{"formula": "rhombohedral AmSb5O12", "sg": "R-3m, No. 166", "xc": "r2SCAN", "calculated band gap [eV]": 0.6}
{"formula": "SrTmCuSe3", "sg": "Cmcm", "xc": "r2SCAN", "remark": "4f levels left out", "calculated band gap [eV]": 1.4, "experiment": "smallest direct gap 2.33 eV (powder, optical absorption)"}
{"formula": "cubic K4Zn3PdF12", "sg": "Im-3m, No. 229", "xc": "HSE06", "calculated band gap [eV]": 3.9}
{"formula": "monoclinic Hf2ON2", "sg": "P2_1/m, No. 11", "xc": "HSE06", "calculated band gap [eV]": 2.3}